{"formula": "cubic double perovskite barium holmium tantalate", "xc": "r2SCAN", "average Bader charge of Ba [e]": 1.59, "average Bader charge of Ho [e]": 2.17, "average Bader charge of Ta [e]": 3.00, "average Bader charge of O [e]": -1.39}
{"formula": "cubic Cu3TaSe4 (110) on a cubic InSb (110) substrate", "xc": "r2SCAN+rVV10", "shortest nearest-neighbor distance across the interface [angstrom]": 2.46}
{"formula": "C4H10N2O10Zn", "sg": "C2/c", "case": "(100) surface, ending in O over 2 H", "xc": "r2SCAN+rVV10", "outward relaxation of surface O atoms relative to the slab center [angstrom]": -0.58}
{"formula": "Nb-W-Co compound Nb2WCo9", "sg": "P4/mmm, tetragonal", "xc": "r2SCAN", "N(EF) [per eV per atom]": 0.45}
{"formula": "V-Mo compound VMo", "sg": "Pm-3m, cubic", "case": "superlattice with a 1 + 1 repeat", "xc": "OFR2", "volume [Å³ per atom]": 14}
{"formula": "Ba-Ag-Ga-Al compound Ba2Ag3Ga4Al", "sg": "P-4m2, tetragonal", "xc": "r2SCAN", "ε1 at 633 nm": -8.7, "dielectric loss factor ε″ at 633 nm wavelength": 16}
{"formula": "strontium palladium bismuth oxide (SrPdBi2O6)", "sg": "R3, rhombohedral", "case": "substitutional Cu on the Pd site (Cu(Pd)), 1 in every 4 substituted", "xc": "HSE06", "calculated gap between the highest occupied and lowest unoccupied levels [eV]": 0.998, "net μ_spin per cell [Bohr magnetons]": 1, "highest spin magnetic moment among all atomic sites [Bohr magnetons]": 0.984}
{"formula": "defect chalcopyrite zinc selenogallate", "sg": "I-4, tetragonal", "xc": "r2SCAN", "bulk modulus B0 [GPa]": 44, "observed": "ZnGa2Se4 (defect stannite, I-42m): bulk modulus 47 GPa (powder, 300 K, high-pressure X-ray diffraction)"}
{"formula": "scandium tungsten tin carbide (Sc4W2Sn3C3)", "sg": "C2/c, monoclinic", "case": "119Sn nuclear gamma resonance (NGR) spectrum", "xc": "r2SCAN", "⟨δ⟩ relative to CaSnO3 or SnO2 [mm/s]": 2.08}
{"formula": "V-Rh-Ir-Zn compound VRhIrZn", "sg": "Pmm2, orthorhombic", "xc": "r2SCAN", "net magnetic moment μ [μB per atom]": 0.2}
{"formula": "rubidium yttrium actinium selenide (Rb2YAcSe4)", "sg": "P2/m, monoclinic", "xc": "r2SCAN+rVV10", "E above hull [meV/atom]": 23, "atomisation energy per atom [eV per atom]": 4.63, "theoretical density [g/cm^3]": 5.04, "energy of formation including the spin-orbit interaction [eV per atom]": -2.043}
{"formula": "lithium terbium iron oxide (LiTb2FeO6)", "sg": "R-3, rhombohedral", "xc": "r2SCAN+U", "Vzz(Li) [×10²¹ V/m²]": 0.086, "asymmetry parameter η of the Li EFG tensor": 0.00, "absolute value of the nuclear quadrupole coupling constant of lithium [MHz]": 0.083, "Li NQR frequency ν_NQR (highest line) [MHz]": 0.041, "Vzz(Fe) [×10²¹ V/m²]": 0.60, "asymmetry parameter η of the Fe EFG tensor": 0.13}
{"formula": "Ta-Ru-In compound TaRu6In5", "sg": "Cmmm, orthorhombic", "xc": "r2SCAN", "ρλ along the worst axis [×10⁻¹⁶ Ω m²]": 15.1}
{"formula": "half-Heusler YNiSb (100) on a cubic Xe (100) substrate, coincidence cell 4", "xc": "r2SCAN+rVV10", "W_sep [J m⁻²]": 0.347, "shortest nearest-neighbor distance across the interface [angstrom]": 2.98, "potential step due to the interface dipole [eV]": 1.30}
{"formula": "nickel platinum neptunium oxide (Ni2PtNpO8)", "sg": "Cmmm, orthorhombic", "xc": "r2SCAN+U", "absolute local spin moment on Ni including SOC [Bohr magnetons]": 1.56, "absolute local spin moment on Np including SOC [Bohr magnetons]": 1.03, "net μ_spin (SOC) [μB per formula unit]": 4.98}
{"formula": "Ba2Ga2As2P", "sg": "C2/m, monoclinic", "xc": "r2SCAN+rVV10", "average Bader charge of Ba [e]": 1.34, "average Bader charge of Ga [e]": 0.53, "average Bader charge of As [e]": -1.14, "average Bader charge of P [e]": -1.46}
{"formula": "V-Nb compound V4Nb3", "sg": "I4/mmm, tetragonal", "xc": "HSE06", "mean density of states in a window of roughly ±0.2 eV centred on EF [states/eV per atom]": 1.184}
{"formula": "Ti2Sn3S7Se3", "sg": "P3m1, trigonal", "case": "+1.5% axial strain in the [11-20] direction", "xc": "rVV10", "remark": "doubtful: the cells may differ in a second way, such as a distortion that only some of them made, so their differences needn't come from the stated change", "mean nearest-neighbour (NN) spacing [angstrom]": 2.566, "shortest S–neighbor distance in the first coordination shell [angstrom]": 2.454}
{"formula": "Ta-Ni-Ir-Zn compound TaNiIrZn", "sg": "I-4m2, tetragonal", "xc": "r2SCAN", "absolute value of the nuclear quadrupole coupling constant of nickel [MHz]": 19.7, "Ni NQR frequency ν_NQR (highest line) [MHz]": 9.87, "Vzz(Zn) [×10²¹ V/m²]": 1.50, "asymmetry parameter η of the Zn EFG tensor": 0.00, "absolute value of the nuclear quadrupole coupling constant of zinc [MHz]": 4.42, "Zn NQR frequency ν_NQR (highest line) [MHz]": 1.33}
{"formula": "C10H22Cl6Ga2Se2", "sg": "P-1, triclinic", "xc": "r2SCAN+rVV10", "modulus of rigidity (G) [GPa]": 5.2, "Young's modulus E [GPa]": 13.6, "Poisson's ratio ν": 0.30, "theoretical density [g/cm^3]": 2.11, "B [GPa]": 10.8, "universal elastic anisotropy index": 3.1}
{"formula": "silver scandium sulfide (AgScS2)", "sg": "R3m, rhombohedral", "xc": "r2SCAN", "per-atom electron population of the occupied Ag(4d) states": 9.9, "DOS-weighted average of E − E_VBM over occupied Ag 4d states [eV]": -2.83, "per-atom electron population of the occupied Sc(3d) states": 1.6, "per-atom electron population of the occupied S(3p) states": 4.9, "DOS-weighted average of E − E_VBM over occupied S 3p states [eV]": -2.54}
{"formula": "Ti-Au-Zn compound Ti2Au8Zn", "sg": "C2/m, monoclinic", "xc": "r2SCAN", "N(EF) with SOC [per eV per atom]": 0.41}
{"formula": "PaRuPH", "sg": "P4/nmm, tetragonal", "xc": "r2SCAN", "Drude plasma energy ħΩ_p [eV]": 3.24, "RMS Fermi velocity [×10⁵ m/s]": 3.16, "ρλ [×10⁻¹⁶ Ω m²]": 15.5, "plasma frequency along the direction where it is lowest [eV]": 2.79, "highest plasma frequency ωp in any direction [eV]": 3.45, "resistivity scaling figure of merit ρλ for the best axis [×10⁻¹⁶ Ω m²]": 13.7}
{"formula": "Yb-Mg-Sn compound YbMgSn", "sg": "P-62m, hexagonal", "xc": "r2SCAN", "position of the reflectivity dip [nm]": 390, "R at the reflectance dip [%]": 55}